## Sr3IrSn3 (C2/m, No. 12)
r²SCAN results
C44: 30.4 GPa
C55: 27.2 GPa
C66: 17.3 GPa
C15: -0.1 GPa
C25: 5.0 GPa
C35: -0.3 GPa

## ThZr2F12 (C2/m, No. 12)
r²SCAN results
low-frequency dielectric constant: 11.1

## MgZrNi (Cmcm, No. 63)
r²SCAN results
average volume per atom: 18.5 Å3/atom

## AlV2Te4 (Fd-3m)
r²SCAN + spin-orbit coupling results
orbital magnetic moment of aluminum with spins along the a axis: 0.003 Bohr magnetons
orbital magnetic moment of vanadium with spins along the a axis: -0.028 Bohr magnetons
orbital magnetic moment of tellurium with spins along the a axis: 0.009 Bohr magnetons

## Hf3ZrO8 (I-42m, No. 121), substitutional Al impurity at the Hf site (Al_Hf), on the 2a site, fractional coordinates 0, 0, 0
HSE results
transition level ε(+/−) measured from the VBM: 1.56 eV
transition level ε(+/−) measured down from the CBM: 4.62 eV

## In2SiF6 (P-3m1)
r²SCAN results
ρ_calc: 4.43 g cm⁻³
ΔE vs. competing phases: 19 meV/atom
E_coh per atom: 4.38 eV atom⁻¹

## Sc2IrSi2 (P4/mbm, No. 127)
r²SCAN results
shear elastic modulus: 63.6 GPa
modulus of elasticity: 167 GPa
Poisson's coefficient ν: 0.32
ρ_calc: 6.82 g cm⁻³
bulk modulus: 149 GPa

## full-Heusler Cu2MnSn
r²SCAN results
absolute local spin moment on Mn including SOC: 3.97 Bohr magnetons
net μ_spin (SOC): 4.11 μB per formula unit

## Y5Cu4Ga (P4/mmm, No. 123)
r²SCAN results
formation energy from the elements: -0.31 eV atom⁻¹

## barium hydride nitride (Ba2NH) (R-3m, No. 166), substitutional Si impurity at the N site (Si_N)
r²SCAN with HSE06 band edges results
ZPL for capture of a valence-band hole (initial charge state -1): 1.37 eV
E_rel (h⁺ capture at q = -1): 0.43 eV
mean energy of the phonons coupled to hole capture by a centre of charge -1: 42 meV
photoluminescence peak energy for radiative recombination of a valence-band hole with the defect in charge state -1: 0.94 eV

## MoCu4Al3 (P4/mmm, No. 123), in the unit cell of MoRu4Al3
DFT-LDA results
calculated E_gap: 0.00 eV

## indium(III) phosphide (InP), (110) biaxial strain, ε = -2%
GFN1-xTB (tight binding) results
lowest zone-center optical phonon frequency (negative if imaginary): 341.4 cm⁻¹

## K2Ru(OH)6 (P-1, No. 2)
r²SCAN results
shortest O–H bond length: 0.98 Å
shortest Ru–O bond length: 1.99 Å
shortest K–O bond length: 2.71 Å

## HfZr2TiPt4 (P1, No. 1)
PBEsol with the coupling to phonons results
Sommerfeld coefficient: 12.90 mJ/(mol K²)

## rock-salt hafnium mononitride (Fm-3m, No. 225), -0.8% [111] uniaxial strain
r²SCAN+SOC results
average volume per atom: 11.5 Å3/atom
experimental value: unstrained HfN (Fm-3m): volume 11.53 Å³/atom (diffraction)

## Cr2GaN (P63/mmc, No. 194), double counting: fixed, bands: pbesol, kelvin: 600
PBEsol+DMFT at 600 K with no U on the anions and a fixed double counting results
magnetic-ion PDOS normalized to the total DOS at the poorer DMFT gap edge (0 when the gap is absent or determined by a wide band): 0.00 %

## U4RhGa12 (Im-3m)
r²SCAN results
remark: metallic, and in good metals electrons carry most of the heat
bulk-to-shear modulus ratio: 1.35
longitudinal sound velocity vL: 4.46 km/s
shear sound velocity: 2.72 km/s
average elastic wave velocity vm: 3.00 km/s
Debye temperature: 337 K
glass limit of κ_lat: 0.78 W/m-K

## Co3Ca on amorphous HfO2
r²SCAN with HSE06 band edges results
remark: a learned potential made the glass; doubtful
EF − Ev at the interface: 4.483 eV

## TlBa2DyS5 (Cmc21)
r²SCAN+rVV10 results
formation energy from the elements: -1.90 eV atom⁻¹

## amorphous Hf64Ti21Al15 oxide
r²SCAN results
remark: a learned potential made the glass
static dielectric constant: 18.554

## cubic CuCl(110)/rhombohedral B6P(10-11) heterointerface
r²SCAN+rVV10 with HSE06 band edges results
VBO (CuCl relative to B6P): 0.421 eV
CBO (CuCl relative to B6P): -0.419 eV

## strontium indium oxide (SrIn2O4) (Pnma, No. 62), neutral In vacancy (V_In), Wyckoff 4c, x = 0.07, y = 0.25, z = 0.39, indium-rich
r²SCAN results
ΔEf without atomic relaxation: 10.00 eV

## Rb2Cd2PuTe4 (C2/m, No. 12)
r²SCAN+rVV10 results
net spin moment: 0.00 μB per atom

## Sr4Ti3O10 (I4/mmm), Sb on O's site
r²SCAN, against HSE06's band edges results
defect luminescence band maximum: 1.81 eV
classical capture barrier height in the configuration coordinate diagram: 1.14 eV

## CsMnRuCl6 (P312, No. 149)
r²SCAN+U+rVV10 shifted to the HSE06 gap results
calculated absorption onset relative to the band gap: 0.03 eV
direct absorption edge (α = 10 μm⁻¹): 2.18 eV
direct optical absorption coefficient α at λ = 589 nm: 1.5 per μm
ideal solar cell efficiency for a 0.5 μm thick absorber with direct absorption only: 11.3 %

## yttrium orthoborate (YBO3) (Cmcm, No. 63), T/K = 600
r²SCAN results
median mean free path of heat carriers: 24 nm
median velocity of the phonons responsible for heat conduction: 4.2 km/s
κ-weighted median phonon relaxation time: 5.1 ps

## Fe3NiP2 (Pmc21, No. 26)
r²SCAN results
main component Vzz of the EFG tensor at Ni: -1.61 ×10²¹ V/m²
asymmetry parameter η of the Ni EFG tensor: 0.74
Ni quadrupolar coupling constant CQ (absolute value): 6.29 MHz
highest nuclear quadrupole resonance frequency of nickel: 3.42 MHz

## HoAgSe2 (P212121)
r²SCAN results
average volume per atom: 24.6 Å3/atom

## Si2Al3 (R-3m), on the lattice of Ga2Al3
HSE results
mean density of states in a window of roughly ±0.2 eV centred on EF: 0.350 states/eV per atom

## Ni3AlSi (C2/m, No. 12)
r²SCAN results
reflectance at 450 nm: 44 %
reflectance at 550 nm: 44 %
reflectance at 633 nm: 53 %
reflectance at 650 nm: 54 %

## Pd2PtAl3 (P4/mmm, No. 123)
r²SCAN results
Pd 4d PDOS at EF (states/eV/Pd atom): 0.19
Pt 5d PDOS at EF (states/eV/Pt atom): 0.27
Al 3p PDOS at EF (states/eV/Al atom): 0.27

## Hg2ZnS3 (P3m1, No. 156)
HSE06 + spin-orbit coupling results
intrinsic thermopower at 600 K: -592 μV K⁻¹
intrinsic thermopower at 900 K: -395 μV K⁻¹